DFT results

r2SCAN0 gives calcium-ferrite-type CaGa2O4 (space group Pnma) a static k value of 13. In experiments on CaGa2O4 (phase not stated), the static permittivity is 10.6 (ceramic, microwave frequency, sintered at 1275 C).
r2SCAN and r2SCAN+rVV10 predicts that Tl2GeSe3 (space group P-1) has a static k value of 23.
r2SCAN and PBEsol gives RbGd₂CuS₄ (space group Cmcm, #63) a static k value of 15.
PBEsol gives 9R-BaSiO₃ (under uniaxial strain of -4.5% in the [1-100] direction) a static k value of 18. In the lab, unstrained BaSiO3 (P212121) shows a static permittivity of 11.1 (polycrystal, 92.4% dense, Hakki-Coleman resonator).